Compound & Symmetry & Case & Theory & Remark & Result & measured \\
\hline
B2NP & Pmc21 & - & DFT (PBEsol) & - & lowest q = 0 optical phonon frequency ν_opt (minus sign if imaginary) 242.6 cm-1 & - \\
KLiY2Se4 & Cmcm & - & r²SCAN+rVV10 & - & formation energy per atom -1.99 eV atom⁻¹ & - \\
TaRuP & Pnma & (001) surface, outermost layer Ru, subsurface P & r2SCAN meta-GGA & - & out-of-plane displacement of outer ruthenium atoms (positive away from the slab centre) -0.19 Å & - \\
LiMgPdGa & F-43m & - & r²SCAN+rVV10 & - & volume per atom 14.9 Å³ per atom & - \\
C16H12N2O2 & P21/c & - & r²SCAN with spin–orbit coupling & - & hole-band spin splitting 0.00 meV; coefficient α of the SOC-induced valence-band spin splitting 0.00 eV Å; conduction-band spin splitting 0.00 meV; conduction-band spin-splitting coefficient α 0.00 eV Å & - \\
Ca2Si9B36C & Cm & at T = 600 K & r2SCAN meta-GGA & - & upper cut-off frequency enclosing 50% of the integrated spectral thermal conductivity κ(ω) for 100 nm grains 123 cm-1; upper cut-off frequency enclosing 90% of the integrated spectral thermal conductivity κ(ω) for 100 nm grains 267 cm-1 & - \\
K4AuICl2 & P2/m & - & r²SCAN+rVV10 & - & VB1–VB2 splitting 0.72 eV & - \\
HfPtSSe3 & P3m1 & 6 GPa & rVV10 & - & lowest q = 0 optical phonon frequency ν_opt (minus sign if imaginary) 40.89 cm-1 & - \\
amorphous Si52B42C6 at 2.485 g/cm³ & - & - & r²SCAN+rVV10 & a learned potential made the glass; this method failed its lab check; its conductivities tend to be low & kAF (T = 100 K) 0.415 W/m·K; kAF (T = 150 K) 0.589 W/m·K; kAF (T = 200 K) 0.697 W/m·K; kAF (T = 250 K) 0.766 W/m·K; kAF (T = 400 K) 0.864 W/m·K; kAF (T = 500 K) 0.891 W/m·K & - \\
non-crystalline C-B-N (5 at.% B and 5 at.% N, balance C, 3.092 g/cm3) & - & - & r²SCAN+rVV10 & a learned potential made the glass & P 7.4 GPa & - \\
non-crystalline HfSiO4 & - & B(i) & HSE06 hybrid DFT & this method missed its lab check; a learned potential made the glass & standard deviation over sites of the vertical charge transition level above the VBM, charge +2 to +3 0.81 eV & - \\
Zn4S2SeTe & P3m1 & I substituting for Te (site 1 of 2), 1 in 8 & DFT (PBEsol) & - & substitution energy E_sub 0.76 eV & - \\
Ba5Ru2O10 & P63/mmc & - & r2SCAN meta-GGA & - & volume per atom 16.2 Å³ per atom & volume = 16.32 Å³/atom (293 K, diffraction) \\
double perovskite Sr2InSbO6 & - & - & r2SCAN meta-GGA & - & Raman shift Δν̃ of the most intense peak 740 cm-1; integrated intensity of the strongest Raman line as a percentage of the total 43; Raman scattering efficiency of the most intense mode 110 ×10⁻⁹ per cm per sr; Raman efficiency summed over all modes 250 ×10⁻⁹ per cm per sr; average ion-clamped dielectric constant 3.94 & - \\
BiSb3Te6 & R3m & holes & HSE06 with spin–orbit coupling & - & S (900 K, doping 1e+20 cm⁻³) 176 μV/K & - \\
CaV2(AsO4)2F2 & C2 & - & r²SCAN+U & without scattering by spins & r2SCAN+U phonon thermal conductivity in the a direction at 300 K from Boltzmann transport theory 2.92 W/m·K; lattice contribution to the thermal conductivity along b at 300 K (Peierls–Boltzmann equation, r2SCAN with a Hubbard U correction) 2.88 W/m·K; c-axis lattice thermal conductivity at 300 K from the Boltzmann transport equation with r2SCAN+U 2.63 W/m·K; phonon thermal conductivity κph in the direction where it is highest, from the Boltzmann equation with r2SCAN+U at 300 K 3.26 W/m·K; average κL at 300 K without isotope scattering (r2SCAN+U, phonon BTE) 2.90 W/m·K & - \\
TiNbSi2 & Immm & - & rev-vdW-DF2 & - & volume per atom 15.3 Å³ per atom & - \\
CrFeAl2 & Fm-3m & - & r2SCAN meta-GGA & - & magnetic moment at the Cr site 3.03 Bohr magnetons; magnetic moment at the Fe site -0.03 Bohr magnetons & - \\
CaGe4O9 & C2 & Pm(Ca), under the most favorable growth conditions for the defect & r²SCAN with HSE06 band edges & - & defect formation energy at the valence band maximum (q = +1) -3.53 eV; defect formation energy at the valence band maximum (q = -1) 5.86 eV & - \\
Ca2ThS4 & Cmmm & -4.5% strain along the [001] axis, no transverse cell relaxation & DFT-LDA & - & theoretical direct band gap 2.148 eV & - \\
CaPuF6 & Fm-3m & - & r2SCAN meta-GGA & - & shortest Pu–F distance 2.15 Å; shortest Ca–F distance 2.25 Å & - \\
Ba3PbSe4 & Pm-3m & - & r²SCAN+rVV10 & - & shear elastic modulus 23 GPa; Young's modulus of elasticity 59 GPa & - \\
CrNi5Pt2 & Pbam & - & r2SCAN meta-GGA & - & cohesion energy 4.87 eV atom⁻¹; cohesive energy per atom with spin-orbit coupling (SOC) 4.68 eV atom⁻¹ & - \\
Nb5ZnSn3 & P63/mcm & 119Sn Mössbauer spectrum & r2SCAN meta-GGA & - & Sn IS vs. CaSnO3 or SnO2 1.55 mm/s; Mössbauer quadrupole splitting of tin -0.74 mm/s; Vzz(Sn) 8.04 ×10²¹ V/m²; Sn-site field-gradient asymmetry parameter 0.81 & - \\